First-principles data

At the PBEsol level, hcp sodium (remark: without LO-TO splitting) shows a highest-frequency Γ mode without LO–TO splitting of 117 cm-1.
At the PBEsol level, antifluorite sodium oxide (-3% axial strain in the [001] direction) (remark: without LO-TO splitting) shows a highest-frequency Γ mode without LO–TO splitting of 296 cm-1.
According to PBEsol, ordered GaP0.75As0.25 (P-4m2) (remark: without LO-TO splitting) has a highest-frequency Γ mode without LO–TO splitting of 372 cm-1.
According to r²SCAN, Ag1 Cu2 Ni1 (P4/mmm) (remark: without LO-TO splitting) has a highest-frequency Γ mode without LO–TO splitting of 240 cm-1.
At the PET-OMat-S (machine-learned potential) level, AgRu3 (I4/mmm) (remark: without LO-TO splitting) shows a highest-frequency Γ mode without LO–TO splitting of 216 cm-1.
According to PET-OMAD-S (machine-learned potential), Al3 Cu1 (R-3m) (remark: without LO-TO splitting) has a highest-frequency Γ mode without LO–TO splitting of 322 cm-1.
At the optB88-vdW level, ordered In0.5Ga0.5N (R-3m) (at 16 GPa) (remark: without LO-TO splitting) shows a highest-frequency Γ mode without LO–TO splitting of 600 cm-1.
At the SevenNet-0 (machine-learned potential) level, WSiC2 (P-4m2) (remark: without LO-TO splitting) shows a highest-frequency Γ mode without LO–TO splitting of 685 cm-1.
At the MACE-MPA-0 (machine-learned potential) level, Ag1 Pt1 (R-3m) (cell parameters taken from PtCu) (remark: without LO-TO splitting) shows a highest-frequency Γ mode without LO–TO splitting of 299 cm-1.
According to PBEsol, zinc-blende AlAs (F-43m) (at 1.5 GPa) (remark: without LO-TO splitting) has a highest-frequency Γ mode without LO–TO splitting of 362 cm-1. Measurements on AlAs (zinc blende, F-43m) at ambient pressure find a highest zone-centre phonon of 363 cm⁻¹ (Raman).
According to r²SCAN, V2MoO8 (Cm) (remark: without LO-TO splitting) has a highest-frequency Γ mode without LO–TO splitting of 1037 cm-1.
At the r²SCAN level, Al1 C2 Zr1 (R-3m) (remark: without LO-TO splitting) shows a highest-frequency Γ mode without LO–TO splitting of 647 cm-1.
According to PBE+D3, cubic BAs (F-43m) (remark: without LO-TO splitting) has a highest-frequency Γ mode without LO–TO splitting of 694 cm-1. As measured, it has a highest zone-centre phonon of 697.7 cm⁻¹ (zinc blende, single crystal, Raman spectroscopy).
At the PET-OMAD-S (machine-learned potential) level, Lu3PbC (Pm-3m) (on the lattice of Sc3PbC) (remark: without LO-TO splitting) shows a highest-frequency Γ mode without LO–TO splitting of 500 cm-1.
At the PET-OMAD-S (machine-learned potential) level, Al2 N4 Sc1 Y1 (R-3m) (remark: without LO-TO splitting) shows a highest-frequency Γ mode without LO–TO splitting of 707 cm-1.
At the r²SCAN+rVV10 level, Cs1 F6 Hf1 Na1 (Pnma) (remark: without LO-TO splitting) shows a highest-frequency Γ mode without LO–TO splitting of 597 cm-1.
At the PET-OMat-S (machine-learned potential) level, Pt1 Ru1 Si2 Zr1 (I-4m2) (remark: without LO-TO splitting) shows a highest-frequency Γ mode without LO–TO splitting of 532 cm-1.
According to MEAM (force field), cubic niobium carbide (at 5 GPa) (remark: without LO-TO splitting) has a highest-frequency Γ mode without LO–TO splitting of 533 cm-1. When NbC (Fm-3m) at ambient pressure is measured, the zone-centre TO phonon is 17 THz (zone-centre optical mode, TO and LO not distinguished).
According to PBEsol, hcp lutetium (at 0.5 GPa) (remark: without LO-TO splitting) has a highest-frequency Γ mode without LO–TO splitting of 129 cm-1.
At the r²SCAN level, TaNbSi (P3m1) (remark: without LO-TO splitting) shows a highest-frequency Γ mode without LO–TO splitting of 428 cm-1.
At the PBE level, rock-salt lithium chloride (Fm-3m) (remark: without LO-TO splitting) shows a highest-frequency Γ mode without LO–TO splitting of 168 cm-1. Experimentally, LiCl (Fm-3m) has a highest zone-centre phonon of 201 cm⁻¹ (film, far-infrared transmission).
According to LDA, C4 N4 S5 Sc2 (C2/m) (remark: without LO-TO splitting) has a highest-frequency Γ mode without LO–TO splitting of 2154 cm-1.
At the PBEsol level, alpha-KHF2 (I4/mcm) (at 4 GPa) (remark: doubtful; without LO-TO splitting) shows a highest-frequency Γ mode without LO–TO splitting of 1873 cm-1. In experiments on KHF2 (I4/mcm) at ambient pressure, the highest zone-centre phonon is 1450 cm⁻¹ (infrared absorption between 90 and 293 K).
At the PBEsol level, NaCl-type magnesium telluride (remark: without LO-TO splitting) shows a highest-frequency Γ mode without LO–TO splitting of 158 cm-1. In the lab, MgTe (phase not stated) shows a zone-centre TO phonon of 235 cm⁻¹ (300 K, Raman spectroscopy).
At the PBEsol level, Ag1 Pt1 Ru1 Ta1 (F-43m) (remark: without LO-TO splitting) shows a highest-frequency Γ mode without LO–TO splitting of 204 cm-1.
According to SevenNet-l3i5 (machine-learned potential), C1 N2 Nb1 Ti2 (I4mm) (remark: without LO-TO splitting) has a highest-frequency Γ mode without LO–TO splitting of 692 cm-1.
According to PET-OMAD-S (machine-learned potential), KTaO3 (Pm-3m) (at 6 GPa) (remark: without LO-TO splitting) has a highest-frequency Γ mode without LO–TO splitting of 568 cm-1. As measured, KTaO3 (Pm-3m) at ambient pressure has a highest zone-centre phonon of 543 cm⁻¹ (powder, 300 K, infrared reflectivity).
At the r²SCAN+rVV10 level, Ge1 Te2 Zn1 (P3m1) (remark: without LO-TO splitting) shows a highest-frequency Γ mode without LO–TO splitting of 186 cm-1.
At the r²SCAN+rVV10 level, Ba2 F2 O3 Zr1 (I-4m2) (remark: without LO-TO splitting) shows a highest-frequency Γ mode without LO–TO splitting of 550 cm-1.
According to PBEsol+D3, I1 Li1 S3 (P6_3) (remark: without LO-TO splitting) has a highest-frequency Γ mode without LO–TO splitting of 551 cm-1.
According to r²SCAN, ordered Ta0.5Nb0.5C (P-3m1) (remark: without LO-TO splitting) has a highest-frequency Γ mode without LO–TO splitting of 619 cm-1.
According to PET-MAD-S 1.6 (machine-learned potential), hcp rhenium (P6_3/mmc) (+1.2% (0001) biaxial strain) (remark: without LO-TO splitting) has a highest-frequency Γ mode without LO–TO splitting of 111 cm-1.